Calculated properties

zinc-blende ZnTe, +1.6% biaxial strain parallel to (001), zero out-of-plane strain by PBE+D3(BJ) (remark: without LO-TO splitting) -> highest optical phonon frequency at Γ 191 cm-1; vs lab value: unstrained ZnTe (F-43m): highest zone-centre phonon 176.8 cm⁻¹ (inelastic neutron scattering at room temperature)
TiNbCAs (P4/mmm, #123) by PBEsol (remark: without LO-TO splitting) -> highest optical phonon frequency at Γ 420 cm-1
NaLuGeO4 (Pnma) by r2SCAN (remark: without LO-TO splitting) -> highest optical phonon frequency at Γ 845 cm-1
NdBiO4 (C2/c) by r2SCAN (remark: without LO-TO splitting) -> highest optical phonon frequency at Γ 637 cm-1
RaPb2Cl6 (P-3m1, #164) by r2SCAN+rVV10 (remark: without LO-TO splitting) -> highest optical phonon frequency at Γ 194 cm-1
CaCP2 (R-3m, #166) by PBEsol (remark: without LO-TO splitting) -> highest optical phonon frequency at Γ 1283 cm-1
TiTaAl2 (I4/mmm) by PET-OMAD-S (machine-learned potential) (remark: without LO-TO splitting) -> highest optical phonon frequency at Γ 317 cm-1
2H-AgCoO2 (P6_3/mmc, #194) by PET-OMAD-S (machine-learned potential) (remark: without LO-TO splitting) -> highest optical phonon frequency at Γ 647 cm-1
CdZrO3 (R3c, #161) by SevenNet-0+D3(BJ) (machine-learned potential) (remark: without LO-TO splitting) -> highest optical phonon frequency at Γ 726 cm-1
cubic ZrC, +3% biaxial strain parallel to (001), zero out-of-plane strain by PET-OMAD-S (machine-learned potential) (remark: without LO-TO splitting) -> highest optical phonon frequency at Γ 411 cm-1; vs lab value: unstrained ZrC (Fm-3m): zone-centre TO phonon 13 THz (zone-centre optical mode, TO and LO not distinguished)
Li2CN2 (I4/mmm, #139) by PBEsol (remark: without LO-TO splitting) -> highest optical phonon frequency at Γ 2043 cm-1; vs lab value: highest zone-centre phonon 2035 cm⁻¹ (powder, diffuse-reflectance FTIR)
RhCuAl2 (P4/mmm, #123) by PBEsol (remark: without LO-TO splitting) -> highest optical phonon frequency at Γ 372 cm-1
FrLaO2 (I-42d, #122) by r2SCAN (remark: without LO-TO splitting) -> highest optical phonon frequency at Γ 604 cm-1
Mg2ZnO3 (P-3m1, #164), (0001)-plane biaxial strain: +2% by r2SCAN (remark: without LO-TO splitting) -> highest optical phonon frequency at Γ 637 cm-1
Lu (P6_3/mmc, #194), P = 1 GPa by PBEsol (remark: without LO-TO splitting) -> highest optical phonon frequency at Γ 131 cm-1
LiISe3 (P6_3, #173) by PBEsol+D3 (remark: without LO-TO splitting) -> highest optical phonon frequency at Γ 523 cm-1
Sn3SeS2 (P2_13, #198) by r2SCAN (remark: without LO-TO splitting) -> highest optical phonon frequency at Γ 282 cm-1
diamond cubic Si, P = 8 GPa by PBE (remark: without LO-TO splitting) -> highest optical phonon frequency at Γ 542 cm-1; vs lab value: Si (diamond cubic, Fd-3m) at ambient pressure: highest zone-centre phonon 520 cm⁻¹ (single crystal, micro-Raman)
Ta2VWC2 (P3m1, #156) by PBEsol (remark: without LO-TO splitting) -> highest optical phonon frequency at Γ 692 cm-1
cubic GaAs, P = 2 GPa by PBEsol (remark: without LO-TO splitting) -> highest optical phonon frequency at Γ 277 cm-1; vs lab value: GaAs (F-43m) at ambient pressure: highest zone-centre phonon 268.2 cm⁻¹ (far-infrared ellipsometry)
Ca2ZnN2 (I4/mmm, #139), (001)-plane biaxial strain: +1.6% by PBEsol (remark: without LO-TO splitting) -> highest optical phonon frequency at Γ 686 cm-1
half-Heusler NbRuSb (F-43m) by PET-OMAD-S (machine-learned potential) (remark: without LO-TO splitting) -> highest optical phonon frequency at Γ 219 cm-1
Cs2PbF6 (P-3m1, #164) by HSE06 (remark: without LO-TO splitting) -> highest optical phonon frequency at Γ 515 cm-1
MgZn2S3 (I-4m2, #119) by PBEsol (remark: without LO-TO splitting) -> highest optical phonon frequency at Γ 385 cm-1